The first electron affinity is 0.30 eV for gallium (Ga) and 1.23 eV for germanium (Ge).